Calculated properties

When ZrTa6B4C5 [R-3m] is calculated with a learned potential, quasi-harmonic to first order, at constant pressure, on a structure that the potential relaxed and DFT didn't, the heat capacity at constant pressure at 300 K by a learned potential is 282 J/(mol K).
We ran PBEsol, harmonic on Pb(OH)2 [Fdd2] and found that its phonon zero-point energy (ZPE) with the PBEsol functional is 143.7 meV atom⁻¹, its PBEsol vibrational entropy S_vib at 298 K is 109.5 J/(mol K) and its harmonic lattice specific heat at 298 K computed with the PBEsol functional is 77.5 J/(mol K).
We ran DFT-PBEsol on LaYO3 [P-6m2] and found that its absolute entropy at 298.15 K is 121.60 J/(mol K).
When ScBO3 [C2/c] is calculated with a learned potential, harmonic, at constant volume, on a structure that the potential relaxed and DFT didn't, the lattice specific heat Cv at 298 K (harmonic phonons, ML potential) is 74.5 J/(mol K).
We ran PET-OMAD-S (machine-learned potential) on VZn3 [Pm-3m] (at p = 2 GPa) and found that its minimum optical phonon frequency ω_min at the Γ point (imaginary modes negative) is 161.6 1/cm, its mean coefficient of linear thermal expansion at T = 300 K is 10.49 ppm/°C, its Grüneisen coefficient at a temperature of 300 K is 1.453, its heat capacity Cp at 300 K is 94.40 J/(mol K) and its absolute entropy at 298.15 K is 121.24 J/(mol K).
When rock salt RbCl [Fm-3m] is calculated with DFT-PBEsol, the mean coefficient of linear thermal expansion at T = 300 K is 37.92 ppm/°C, the Grüneisen coefficient at a temperature of 300 K is 1.630, the heat capacity Cp at 300 K is 51.72 J/(mol K) and the absolute entropy at 298.15 K is 95.28 J/(mol K). Measurements on it find a linear thermal expansion coefficient of 38.13 10⁻⁶/K (powder, 293 to 463 K, X-ray diffraction), a Grüneisen parameter of 1.45 (300 K), a heat capacity of 52.41 J/(mol K) (298 K) and a standard entropy of 95.9 J/(mol K) (298.15 K, evaluated compilation).
When AgAl [R-3m] is calculated with PET-OMAD-S (machine-learned potential), the minimum optical phonon frequency ω_min at the Γ point (imaginary modes negative) is 66.32 1/cm, the mean coefficient of linear thermal expansion at T = 300 K is 17.44 ppm/°C, the Grüneisen coefficient at a temperature of 300 K is 2.094, the heat capacity Cp at 300 K is 48.64 J/(mol K) and the absolute entropy at 298.15 K is 69.60 J/(mol K).
When MgZn2S2Te [P3m1] is calculated with DFT-PBEsol, the mean coefficient of linear thermal expansion at T = 300 K is 6.606 ppm/°C, the in-plane (⊥ c) coefficient of linear thermal expansion at 300 K is 7.638 ppm/°C, the αc at 300 K is 4.543 ppm/°C, the Grüneisen coefficient at a temperature of 300 K is 0.714, the heat capacity Cp at 300 K is 138.36 J/(mol K) and the absolute entropy at 298.15 K is 196.08 J/(mol K).
We ran PBEsol, quasi-harmonic to first order, at constant pressure on V4O7(OH) [Pm] and found that its PBEsol specific heat at constant pressure at 300 K is 240 J/(mol K).
We ran a learned potential, harmonic, on a structure that the potential relaxed and DFT didn't on Ba2Pd [R-3m] and found that its upper edge divided by lower edge of the lowest-frequency gap in the phonon spectrum computed with a machine-learning force field (1 without a gap) is 1.11, its zero-point energy from a machine-learned potential is 13.2 meV atom⁻¹ and its vibrational entropy at 298 K by a learned potential is 162.0 J/(mol K).
We ran PBEsol, harmonic on Bi2O2Se [I4/mmm] and found that its band-edge ratio f_high/f_low of the first phonon stop band (PBEsol, 1 in the absence of a gap) is 1.53, its phonon zero-point energy (ZPE) with the PBEsol functional is 37.1 meV atom⁻¹, its PBEsol vibrational entropy S_vib at 298 K is 173.5 J/(mol K) and its harmonic lattice specific heat at 298 K computed with the PBEsol functional is 112.0 J/(mol K). In the lab, it shows a standard entropy of 180 J/(mol K) (at 298 K, from decomposition pressures).
When CaCl2 [C2/m] is calculated with r²SCAN, harmonic, the upper edge divided by lower edge of the lowest-frequency gap in the r2SCAN phonon spectrum (set to 1 without a gap) is 1, the phonon zero-point energy computed with the r2SCAN functional is 28.2 meV atom⁻¹, the S_vib(298 K, r2SCAN) is 115.2 J/(mol K) and the lattice specific heat at 298 K in the harmonic approximation (r2SCAN) is 70.8 J/(mol K). When CaCl2 (Pnnm) is measured, the standard entropy is 104.6 J/(mol K) and the heat capacity is 72.59 J/(mol K).